The element Li has an electron affinity of 0.62 eV.

What is the electron affinity of Be? It is zero or negative, since the atom doesn't bind an extra electron.